First-principles data

formula & symmetry & system & theory & remark & result & expt. \\
\hline
Tl$_2$AuTaS$_4$ & Fddd, #70 & - & r2SCAN+rVV10 & - & V$_{zz}$ at the S nucleus 8.53 ×10²¹ V/m²; EFG asymmetry parameter η at the S site 0.10; magnitude of e²qQ/h at the S site 14.3 MHz; highest S NQR frequency 7.17 MHz & - \\
rutile hafnium dioxide & P4$_2$/mnm, #136 & interstitial Hf, Δμ at the growth limit of lowest defect ΔH$_f$ & r2SCAN with HSE06 band edges & further charges may be stable & formation energy at the VBM for charge state +4 -12.37 eV; formation energy at the VBM for charge state +3 -8.56 eV; formation energy at the VBM for charge state +2 -4.64 eV; formation energy at the VBM for charge state 0 4.66 eV; formation energy at the VBM for charge state -1 9.81 eV & - \\
YMg$_6$Zn$_2$ & P4/mmm, #123 & - & r2SCAN meta-GGA & - & mean Bader charge on yttrium atoms 1.60 e; mean Bader charge on magnesium atoms 0.56 e; mean Bader charge on zinc atoms -2.49 e & - \\
Ba$_7$Nb(BO$_3$)$_6$ & R$\bar{3}$, #148 & - & HSE06 hybrid DFT & - & optical dielectric constant 3.09; index of refraction 1.76; Δn 0.019; sub-bandgap reflectance 0.075; α$_e$ 46.8 Å³ per formula unit & - \\
AgIn5Ga2 & Cmcm & - & r2SCAN meta-GGA & - & cell volume per atom 23.4 Å^3/atom & - \\
BiNbSe$_2$ & R$\bar{3}$m, #166 & - & r2SCAN meta-GGA & - & cell volume per atom 24.6 Å^3/atom & - \\
Pd$_8$Sn$_2$As & P4/mmm, #123 & - & r2SCAN meta-GGA & - & As 4s orbital occupancy per atom 1.5; occupied As 4s band centre relative to E$_F$ -12.70 eV; As 4p orbital occupancy per atom 3.5; occupied As 4p band centre relative to E$_F$ -5.06 eV & - \\
SrAgAl$_3$ & I4mm, #107 & - & r2SCAN meta-GGA & - & rigidity modulus 37.8 GPa; Young modulus 94.8 GPa; Poisson coefficient 0.25; ρ$_{calc}$ 4.21 g cm⁻³; bulk modulus under hydrostatic loading 63.6 GPa; universal anisotropy index (5G_V/G$_R$ + K$_V$/K$_R$ − 6) 0.41 & - \\
Sr$_2$TaO$_3$N & Immm, #71 & - & HSE06 hybrid DFT & - & calculated minimum direct band gap 1.84 eV; calculated band gap in the presence of spin-orbit coupling 1.82 eV; calculated min. direct gap (incl. SOC) 1.82 eV & - \\
BaCa$_2$MgSi$_2$O$_8$ & P$\bar{3}$, #147 & - & HSE06 hybrid DFT & - & lattice parameter along the a axis 5.437 Å; lattice constant c 6.812 Å; ρ$_{calc}$ 4.055 g cm⁻³; mean nearest-neighbor separation 1.832 Å; mean nearest-neighbour (NN) distance of silicon for a coordination number of 4 1.633 Å & a = 5.427, c = 6.795 Å (diffraction) \\
P63/mmc WSe2(0001) on R-3m AgInO2(11-20) & - & - & r2SCAN+rVV10 with HSE06 band edges & - & ΔE$_v$ (WSe$_2$ relative to AgInO$_2$) 0.55 eV; ΔE$_c$ (WSe$_2$ relative to AgInO$_2$) 0.35 eV & - \\
K$_3$Ho(PO$_4$)$_2$ & P2$_1$/m, #11 & 300 K & r2SCAN meta-GGA & - & lattice contribution to the thermal conductivity along a within one grain of size 100 nm 0.93 W/(m·K); κ$_L$ ∥ b (within one 100 nm grain) 1.5 W/(m·K); lattice thermal conductivity along the c axis within a single 100 nm grain 1.3 W/(m·K) & - \\
Pd$_2$PtBi$_2$ & R$\bar{3}$m, #166 & - & r2SCAN meta-GGA & - & orbital-resolved DOS at E$_F$ for Pd 4d (eV⁻¹ per Pd atom) 0.28; orbital-resolved DOS at E$_F$ for Pt 5d (eV⁻¹ per Pt atom) 0.27; orbital-resolved DOS at E$_F$ for Bi 6s (eV⁻¹ per Bi atom) 0.061; orbital-resolved DOS at E$_F$ for Bi 6p (eV⁻¹ per Bi atom) 0.45 & - \\
HfIrPdGa & F$\bar{4}$3m, #216 & - & r2SCAN meta-GGA & - & cell volume per atom 15.9 Å^3/atom & - \\
(110)-oriented Sr$_2$ZnGe$_2$O$_7$ surface & P$\bar{4}$2$_1$m, #113 & Sr termination above 2 O, from the bulk band edges & HSE06 hybrid DFT & - & surface ionization potential 6.58 eV & - \\
BiMnS2Br & C2/m & - & r2SCAN meta-GGA & - & distance to the convex hull 0.0 meV atom⁻¹; crystal binding energy relative to isolated atoms 3.38 eV atom⁻¹; ρ$_{calc}$ 5.71 g cm⁻³; DFT+SOC formation energy -0.773 eV atom⁻¹ & - \\
Hf$_5$NiSb$_3$ & P6$_3$/mcm, #193 & Sb-121 Moessbauer spectrometry & r2SCAN meta-GGA & - & Sb Mössbauer isomer shift with respect to InSb 2.09 mm/s; signed quadrupole coupling constant (QCC) of Sb 1.78 mm/s; V$_{zz}$ at the Sb nucleus -4.07 ×10²¹ V/m²; EFG asymmetry parameter η at the Sb site 0.83 & - \\
Mn$_2$Pt$_9$In & P4/mmm, #123 & - & r2SCAN meta-GGA & - & magnitude of e²qQ/h at the In site 26.7 MHz; highest In NQR frequency 4.44 MHz & - \\
Hf$_4$N$_4$AtBr$_3$ & Fmm2, #42 & - & PET-MAD-S 1.6+D3(BJ) (machine-learned potential) & - & formation energy per atom -1.93 eV atom⁻¹ & - \\
BaSrCuGeSi2 & Fmmm & - & r2SCAN meta-GGA & - & magnitude of e²qQ/h at the Sr site 10.9 MHz; highest Sr NQR frequency 1.81 MHz; V$_{zz}$ at the Cu nucleus 5.97 ×10²¹ V/m²; EFG asymmetry parameter η at the Cu site 0.41; magnitude of e²qQ/h at the Cu site 31.7 MHz; highest Cu NQR frequency 16.3 MHz & - \\
Y2PtZn5 & P21/m & neutral Zn vacancy (7-fold site), 32-atom cell & r2SCAN meta-GGA & - & N(E) within ~0.4 eV of E$_F$ 0.493 states/eV per atom & - \\
GaOF & I$\bar{4}$2d, #122 & without spin polarization & r2SCAN+rVV10 & - & cell volume per atom 10.7 Å^3/atom & - \\
Rb$_2$AuBr & Fm$\bar{3}$m, #225 & - & DFT (PBEsol) & - & low-frequency dielectric constant 8.4 & - \\
SrAg2GeSi & I4mm & (101) surface, ending in Ag over Ge & r2SCAN meta-GGA & - & WF 4.66 eV & - \\
La$_3$Au$_2$Zn$_2$Ge$_4$ & Immm, #71 & - & r2SCAN meta-GGA & - & abs. cross section per particle volume (small sphere in water, 400–700 nm) 12 μm²/μm³; abs. cross section per particle volume (small sphere in water, 700–1350 nm) 4.5 μm²/μm³ & - \\
ThPd$_6$Pb & P4/mmm, #123 & - & r2SCAN meta-GGA & - & calculated band gap in the presence of spin-orbit coupling 0.00 eV & - \\
delafossite LuAgO$_2$ & R$\bar{3}$m, #166 & - & r2SCAN meta-GGA & - & Frohlich constant for electrons 1.28; E$_b$ (electron polaron) 75 meV; polaron-renormalized electron effective mass 0.68 m₀; Fröhlich electron-phonon coupling parameter for holes 1.95; E$_{bind}$ of the hole polaron 116 meV; polaron mass for holes 1.7 m₀ & - \\
Mg$_3$ZrNi$_4$ & P4/mmm, #123 & - & r2SCAN meta-GGA & - & net magnetization 0.00 μB/atom & - \\
LaAuS2 & Pbcm & - & r2SCAN meta-GGA & - & rigidity modulus 26.4 GPa; Young modulus 68.1 GPa; Poisson coefficient 0.29; ρ$_{calc}$ 7.20 g cm⁻³; bulk modulus under hydrostatic loading 49.7 GPa; universal anisotropy index (5G_V/G$_R$ + K$_V$/K$_R$ − 6) 0.56 & - \\
Ca$_2$NiMnO$_6$ & P312, #149 & - & r2SCAN+U and HSE06 & signs depend on the cell's orientation & piezoelectric tensor component e$_{14}$ 0.22 C/m2; piezoelectric tensor component e$_{22}$ -0.01 C/m2 & - \\
SiS$_4$O$_{14}$ & P2$_1$/c, #14 & - & r2SCAN meta-GGA & - & rigidity modulus 2 GPa; Young modulus 6 GPa & - \\
CaGaAlSe4 & P4/nbm & at 600 K & r2SCAN+rVV10 & - & lattice thermal conductivity κ$_L$ in the a direction 0.91 W/(m·K); κ$_{lat}$ (b axis) 0.91 W/(m·K); lattice thermal conductivity along the c axis 1.9 W/(m·K) & - \\